When In3PAs2 [No. 119] is calculated with PET-OMat-S (machine-learned potential), the B0 is 51 GPa.

When Sc3AlO6 [No. 148] is calculated with HSE06, the theoretical direct band gap is 6.35 eV, the volumetric mass density is 3.91 g/cm³ and the formation energy ΔEcp relative to the most competing phases is -1 meV per atom.

We ran r²SCAN on Cu2AuAl [No. 123] and found that its spectral position of the reflectivity minimum is 570 nm and its reflectance at the dip minimum is 52 %.

When Co4VN5 [I-4] is calculated with r²SCAN, the max. atomic moment is 1.69 μB, the μ_0M_s is 0.00 T, the absolute DOS spin polarization at EF is 0.00 % and the magnetic energy difference ΔE = E_other − EFM (lowest-energy other order) is -55 meV per magnetic atom.

When cubic BaF2 (110) on a cubic ZrO2 (110) substrate, lattice match 2 is calculated with r2SCAN+rVV10 with HSE06 band edges, the VBO (BaF2 relative to ZrO2) is -3.16 eV and the CBO (BaF2 relative to ZrO2) is 0.676 eV.

When Cs2KPuO5 [No. 71] is calculated with r2SCAN+U, the V/N is 20.8 Å3/atom.

We ran r²SCAN on Ca6BiO8 [No. 225] and found that its bulk modulus B is 99.5 GPa.

When TlGeON [No. 29] is calculated with HSE06, the theoretical band gap Eg is 3.47 eV.

We ran r2SCAN+U+rVV10 on CoF3 (cobalt trifluoride) [No. 12] and found that its E_exfol is 13.3 meV Å⁻², its energy per atom required to isolate a layer from the bulk is 39 meV per atom, its depth of the monolayer valence band maximum below the vacuum level is 10.10 eV and its electron affinity (EA) of a single layer is 7.44 eV.

When the KVO2(SO4)·3H2O (001) surface [No. 4] (OH-terminated, with O beneath, from the bulk band edges) is calculated with HSE06, the E_vac − E_VBM is 8.51 eV.

We ran r²SCAN on Sr3MgH8 [P63mc] and found that its energy above hull (E_hull) is 28 meV per atom, its cohesion energy is 2.69 eV per atom and its volumetric mass density is 3.20 g/cm³.

We ran r2SCAN+rVV10 shifted to the HSE06 gap on TlSr2LaS4 [P2/m] and found that its n(0) is 2.36, its optical permittivity ε_opt is 5.59, its refractive index at 589 nm is 2.52, its long-wavelength Δn is 0.058, its birefringence value (Δn) at λ = 589 nm is 0.074 and its energy at which direct absorption first reaches 1 per micrometre is 2.90 eV.

We ran r2SCAN+U+rVV10 on CuPd2F6 [No. 15] and found that its main component Vzz of the EFG tensor at Cu is -12.2 ×10²¹ V/m², its electric field gradient asymmetry η at the copper nucleus is 0.02, its absolute value of eQV_zz/h at the copper nucleus is 65.0 MHz and its highest nuclear quadrupole resonance frequency of copper is 32.5 MHz.

We ran HSE06 on C20H20I2N8 [No. 2] and found that its theoretical direct band gap is 3.58 eV, its theoretical band gap including spin-orbit coupling is 3.51 eV and its theoretical min. direct gap (incl. SOC) is 3.57 eV.

We ran LDA on WTa2S5Te [P3m1] and found that its DOS near EF (about ±0.2 eV) is 0.707 states/eV per atom.

When Fe2Rh3Si [No. 65] is calculated with r²SCAN, the fractional change in magnetic moment per fractional change in volume is 0.49 and the bulk modulus B is 217 GPa.

We ran PBEsol on In2Ga3NAs4 [R3m] (+2% biaxial strain in the (0001) plane) and found that its V/N is 22.8 Å3/atom.

We ran r2SCAN+rVV10 on C4H6DyFO6 [No. 12] and found that its electron effective mass m* (in-plane) is 1.3 m₀, its DOS effective mass md* of the conduction band is 1.9 m₀, its electron effective density of states (Nc) at room temperature is 6.7e+19 cm^-3, its energy offset of the second conduction band from the first is 0.12 eV, its effective hole mass is 9.2 m₀ and its in-plane hole effective mass is 8.9 m₀.

When Ag6SnTe4 [No. 42] is calculated with r2SCAN+rVV10, the solar-weighted absorptance of an optically thick sample is 56 %, the luminous transmittance of a 10 nm thick film is 25 %, the bandwidth of hyperbolic dispersion is 0.00 eV and the mean interband ε″ (800–2500 nm) is 5.6.

We ran SCAN on ZrI3 (zirconium triiodide) [No. 59] and found that its V/N is 40.9 Å3/atom. When ZrI3 (P63/mcm) is measured, the volume is 37.78 Å³/atom (diffraction).

When Ce3In [No. 221] is calculated with r²SCAN, the local magnetic moment on Ce is 1.34 μB and the local magnetic moment on In is -0.14 μB.

When ZrNbB4 [No. 191] is calculated with r²SCAN, the ⟨q_Bader⟩(Zr) is 1.61 e, the ⟨q_Bader⟩(Nb) is 1.44 e and the ⟨q_Bader⟩(B) is -0.76 e.

We ran RPA@r2SCAN on Zr3TaGe2 [No. 164] and found that its formation energy from the elements is -0.51 eV per atom.

When the (10-11) face of HfF4 (hafnium tetrafluoride) [No. 160] is calculated with r2SCAN+rVV10, the surface energy σ is 0.59 J/m^2.